Computed values

DFT-HSE06 predicts that (H3O)In(HPO3)2 (P63mc) has a high-frequency relative permittivity of 2.52, a real part of the refractive index of 1.59, an optical birefringence of 0.098, a R (below E$_g$) of 0.051 and an electronic dipole polarizability of 12.9 Å³ per formula unit. r2SCAN and HSE06 gives β-Cu2V2O7 (C2/c) a high-frequency relative permittivity of 4.11, an ε$_0$ − ε$_∞$ of 4.23, a real part of the refractive index of 2.03, an optical birefringence of 0.210, a R (below E$_g$) of 0.115 and an electronic dipole polarizability of 17.8 Å³ per formula unit. In the lab, it shows a refractive index of 2.055 (β, at 589 nm). DFT-HSE06 predicts that 4H-SiC (P63mc) has a high-frequency relative permittivity of 6.47, a real part of the refractive index of 2.54, an optical birefringence of 0.044, a R (below E$_g$) of 0.190 and an electronic dipole polarizability of 3.18 Å³ per formula unit. When SiC (P63mc) is measured, the electronic permittivity is 6.56 (4-layer polytype, in the basal plane, long-wavelength limit of Cauchy fit to measured indices) and the refractive index is 2.698 (4H, at 498 nm). When SiC (4-layer polytype, P63mc) is measured, the size of the birefringence is 0.0543 (doped, at 584 nm, interference fringes in a prism). DFT-r2SCAN predicts that hexagonal Cs$_2$Mo$_3$O$_9$(TeO$_3$) (P6$_3$, #173) has a high-frequency relative permittivity of 4.12, an ε$_0$ − ε$_∞$ of 9.06, a real part of the refractive index of 2.03, an optical birefringence of 0.130, a R (below E$_g$) of 0.116 and an electronic dipole polarizability of 35.8 Å³ per formula unit. Experiment gives Cs2Mo3O9(TeO3) (P63) a size of the birefringence of 0.184 (for light of 546.1 nm). DFT-HSE06 gives orthorhombic CrOF (Cmcm, #63) a high-frequency relative permittivity of 3.21, a real part of the refractive index of 1.79, an optical birefringence of 0.426, a R (below E$_g$) of 0.080 and an electronic dipole polarizability of 3.82 Å³ per formula unit. r2SCAN+U and HSE06 gives VP2O7 (Fdd2) a high-frequency relative permittivity of 2.69, an ε$_0$ − ε$_∞$ of 2.41, a real part of the refractive index of 1.64, an optical birefringence of 0.018, a R (below E$_g$) of 0.059 and an electronic dipole polarizability of 11.0 Å³ per formula unit. r2SCAN and r2SCAN+rVV10 predicts that monoclinic CuAlTe$_2$ (Pm, #6) has a high-frequency relative permittivity of 7.66, an ε$_0$ − ε$_∞$ of 2.65, a real part of the refractive index of 2.77, an optical birefringence of 0.291, a R (below E$_g$) of 0.220 and an electronic dipole polarizability of 17.4 Å³ per formula unit. Experimentally, CuAlTe2 (chalcopyrite, I-42d) has a refractive index of 3.3. DFT-r2SCAN gives tetragonal NaMgAs (P4/nmm, #129) a high-frequency relative permittivity of 6.67, an ε$_0$ − ε$_∞$ of 9.28, a real part of the refractive index of 2.58, an optical birefringence of 0.256, a R (below E$_g$) of 0.195 and an electronic dipole polarizability of 10.7 Å³ per formula unit. r2SCAN and r2SCAN+rVV10 predicts that orthorhombic K$_2$PdAs$_2$ (Cmcm, #63) has a high-frequency relative permittivity of 7.54, an ε$_0$ − ε$_∞$ of 3.96, a real part of the refractive index of 2.75, an optical birefringence of 0.617, a R (below E$_g$) of 0.217 and an electronic dipole polarizability of 22.4 Å³ per formula unit. DFT-r2SCAN gives trigonal Sr$_2$CaO$_3$ (P$\bar{3}$m1, #164) a high-frequency relative permittivity of 3.53, an ε$_0$ − ε$_∞$ of 12.8, a real part of the refractive index of 1.88, an optical birefringence of 0.001, a R (below E$_g$) of 0.093 and an electronic dipole polarizability of 10.5 Å³ per formula unit. DFT-r2SCAN predicts that rutile ZnF2 (P42/mnm) has a high-frequency relative permittivity of 2.39. r2SCAN+U and HSE06 predicts that Mg3Mn4O7 (Immm) has a high-frequency relative permittivity of 3.92, an ε$_0$ − ε$_∞$ of 11.8, a real part of the refractive index of 1.98, an optical birefringence of 0.010, a R (below E$_g$) of 0.108 and an electronic dipole polarizability of 17.0 Å³ per formula unit.